Reported measurements

composition, source, conventional cell volume
"NiBi (anti-NiAs type, P63/mmc, Z = 2, 298 K)", measured, "76.46 Å³, or 19.12 Å³ per atom"
"FeSb2O4 (P42/mbc, 28 atoms per cell, diffraction)", measured, "436.8 Å³, or 15.60 Å³ per atom"
"ZnWO4 (P2/c, 12 atoms per cell, 293 K, diffraction)", measured, "132.9 Å³, or 11.07 Å³ per atom"
"DyMn2 (C15 Cu2Mg type, Fd-3m, Z = 8)", measured, "432.8 Å³, or 18.03 Å³ per atom"